Reported measurements

- Sr7Pt3 (Pnma, Z = 4, diffraction): volume of the conventional unit cell (experimental) 1369 Å³, or 34.24 Å³ per atom
- Rb2TlAu3 (Pmma, 12 atoms per cell, 293 K, diffraction): volume of the conventional unit cell (experimental) 345.1 Å³, or 28.76 Å³ per atom